DFT results

Measurements on ZrNiSn (F-43m) find a band gap of 0.66 eV (half-Heusler, single crystal, ARPES). Calculations on half-Heusler zirconium nickel tin (on the r2SCAN structure) with B3LYP yield a theoretical band gap of 1.07 eV.

With r2SCAN meta-GGA, we obtain for orthorhombic SnAl$_3$Y$_4$ in Pmm2, no. 25 a plasma frequency of 2.55 eV, a rms Fermi velocity of 3.43 ×10⁵ m/s, a resistivity times mean free path of 28.0 ×10⁻¹⁶ Ω m², a lowest plasma frequency of 1.67 eV, a highest plasma frequency of 3.42 eV and a resistivity times mean free path along best axis of 16.4 ×10⁻¹⁶ Ω m².

With GGA-PBEsol, we obtain for hexagonal AuZr$_6$P$_2$ in P$\bar{6}$2m, no. 189 a density of states within about 0.2 eV of the Fermi level of 0.740 states/eV per atom, a shear modulus (Hill average) of 66.17 GPa, a Young's modulus (Hill average) of 171.7 GPa, an elastic constant C11 of 227.2 GPa, an elastic constant C12 of 102.8 GPa and an elastic constant C13 of 102.9 GPa.

Calculations on L12 AgCu$_3$ with r2SCAN meta-GGA yield a field gradient Vzz (Cu) of 0.50 ×10²¹ V/m², a field gradient's asymmetry (Cu) of 0.00, a quadrupole coupling size (Cu) of 2.65 MHz, a highest NQR line (Cu) of 1.32 MHz and a field gradient Vzz (Ag) of 0.00 ×10²¹ V/m².

Calculations on beta-hafnium nitride iodide with r2SCAN+rVV10 yield an elastic constant (C11) of 178 GPa, an elastic constant (C12) of 67.6 GPa, an elastic constant (C13) of 13.3 GPa, an elastic constant (C33) of 53.3 GPa, an elastic constant (C44) of 10.9 GPa and an elastic constant (C14) of 2.6 GPa.

With r2SCAN meta-GGA, we obtain for triclinic Ag$_2$W$_2$O$_7$ (silver ditungstate) in P$\bar{1}$, no. 2 an elastic constant (C45) of 10.0 GPa, an elastic constant (C46) of -0.7 GPa and an elastic constant (C56) of 6.6 GPa.

Calculations on monoclinic Mo$_2$BaTeO$_9$ with r2SCAN meta-GGA yield a hole mass (along b) of 4.0 m_e, a hole mass (along a) of 6.3 m_e and a hole mass (along c) of 44 m_e.

Calculations on orthorhombic Ce1 Co1 Zn2 in #63 with r2SCAN meta-GGA (remark: the magnetic order is undecided) yield a largest atomic moment of 0.31 μB, a magnetisation of 0.00 T, a size of the spin polarisation at Fermi level of 9 % and a lead of parallel spins over the best other order of 0.0 meV per magnetic atom.

With r2SCAN with HSE06 band edges, we obtain for Ge vacancy in Ge7Si9 in Pm (site 1a at 0.63 0 0.63) a zero phonon line (hole capture at charge -2) of 0.80 eV, a relaxation energy (hole capture at charge -2) of 0.15 eV, a mean phonon energy (hole capture at charge -2) of 24 meV, a lower bound on the Huang Rhys factor (hole capture at charge -2) of 6.1, a classical barrier to nonradiative capture (hole capture at charge -2) of 0.74 eV and an emission peak if radiative (hole capture at charge -2) of 0.66 eV.

With r2SCAN meta-GGA, we obtain for tetragonal Ni$_2$Fe$_3$ in P4/mmm, no. 123 a states at the Fermi level of 0.67 per eV per atom.

With r2SCAN meta-GGA, we obtain for trigonal Al$_3$PAs$_2$ in P3m1, no. 156 (at 1.5 GPa) a lowest optical phonon at the zone centre (negative if imaginary) of 71.94 cm⁻¹, a mean lattice thermal conductivity at 300 K of 63.28 W/(m K), a lattice thermal conductivity across the c axis at 300 K of 70.07 W/(m K), a lattice thermal conductivity along the c axis at 300 K of 49.70 W/(m K) and a mean lattice thermal conductivity at 300 K with a single isotope of each element of 63.28 W/(m K).

Calculations on Bi2MgRuO6 in P21/c with r2SCAN and HSE06 yield a highest polar longitudinal frequency of 652 cm-1.

With mTASK, we obtain for rhombohedral Al$_7$P$_5$As$_2$ in R3m, no. 160 an electron effective mass of 0.32 m_e.

With r2SCAN meta-GGA, we obtain for tetragonal Pd$_4$Mg$_8$Ca in I4/mmm, no. 139 a volume of 19.2 Å³/atom.

Calculations on monoclinic Ir$_2$SiO$_7$ in C2/c, no. 15 with r2SCAN+rVV10 yield a density of 9.13 g/cm³, an energy above competing phases of 117 meV/atom, a cohesive energy of 5.39 eV/atom and a states at Fermi level of 0.20 per eV per atom.

Calculations on the (101) face of tetragonal Fe$_4$N (tetrairon nitride) in I4/mmm, no. 139 with r2SCAN meta-GGA yield a work function of 3.67 eV.

Experimentally, SrPbO3 (Pnma) has a band gap of 1.76 eV (optical). Calculations on rhombohedral SrPbO$_3$ (strontium plumbate) in R$\bar{3}$, no. 148 with HSE06 hybrid DFT yield a theoretical band gap of 2.86 eV.

With r2SCAN meta-GGA, we obtain for Mo7S8 in P-1 a density of 5.72 g/cm³, an energy above competing phases of 62 meV/atom and a cohesive energy of 4.92 eV/atom.

Calculations on AgRuO4 in P-1 with r2SCAN meta-GGA yield an electron density of states mass of 5.7 m_e, an effective density of conduction states at 300 K of 3.4e+20 per cm³, a distance to the next conduction band of its spin of 0.19 eV, a hole mass of 1.5 m_e, a hole density of states mass of 4.7 m_e and an effective density of valence states at 300 K of 2.5e+20 per cm³.

With r2SCAN meta-GGA, we obtain for tetragonal AuMnAsO in P4/nmm, no. 129 an electrons per atom (filled shells, Mn 3d) of 5.2, a band centre from the Fermi level (filled shells, Mn 3d) of -3.50 eV, an electrons per atom (filled shells, Au 5d) of 9.5, a band centre from the Fermi level (filled shells, Au 5d) of -5.00 eV, an electrons per atom (filled shells, As 4s) of 1.8 and a band centre from the Fermi level (filled shells, As 4s) of -11.22 eV.

Calculations on tetragonal Pd$_9$Fe$_2$Te in P4/mmm, no. 123 with r2SCAN meta-GGA yield a sizes of spin moments (with spin-orbit coupling, Fe) of 3.60 μB.

When CaMnSiO4(OH) (P212121) is measured, the refractive index is 1.92 (mozartite, at 589 nm, greatest principal value). With HSE06 hybrid DFT, we obtain for CaMnSiO4(OH) in P212121 an electronic permittivity of 3.47, a refractive index of 1.86, a birefringence of 0.117, a reflectance below the gap of 0.091 and an electronic polarisability of 9.95 Å³ per formula unit.

Experiment gives SrSnO3 (orthorhombic, Pnma) a density of 6.56 g/cm³ (powder, X-ray density). With r2SCAN meta-GGA, we obtain for tetragonal strontium stannate a density of 6.38 g/cm³.

Calculations on a cubic SnIrRuMg(110) slab in F$\bar{4}$3m, no. 216 (8.9 Å film) with HSE06 hybrid DFT yield a work function of 4.50 eV.